Computed values

Co4YB4 [P42/n] | DFT (r2SCAN) | cell volume per atom 10.0 Å³ per atom
Sc2IrIn [P4/mmm] | DFT (r2SCAN) | cell volume per atom 19.6 Å³ per atom
Sc3CoZn2 [P4/mmm] | DFT (r2SCAN) | cell volume per atom 17.6 Å³ per atom
C14H14N4O6 [P-1], uniaxial [100] strain of -1.5% | rVV10 | cell volume per atom 8.7 Å³ per atom [experiment: unstrained C14H14N4O6 (P-1): volume = 9.09 Å³/atom (100 K, diffraction)]
Sr2CaBN3 [P4/mmm] | BEEF-vdW | cell volume per atom 17.1 Å³ per atom
Pd5Ni4 [Immm], -2% uniaxial strain along [100] | MEAM (force field) | cell volume per atom 13.2 Å³ per atom
HfLuN2 [R-3m] | DFT (r2SCAN) | cell volume per atom 12.3 Å³ per atom
InZrSe [P4/nmm] | SevenNet-0 (machine-learned potential) | cell volume per atom 22.2 Å³ per atom